Computed values

When BaPtSb (P-6m2) is calculated with PBEsol with the coupling to phonons, with spin-orbit coupling, the Sommerfeld coefficient γ, with spin-orbit coupling is 10.06 mJ/(mol K²). Experimentally, BaPtSb (P-6m2) has a Sommerfeld coefficient of 6.87 mJ/(mol K²) (by heat capacity, on single crystals).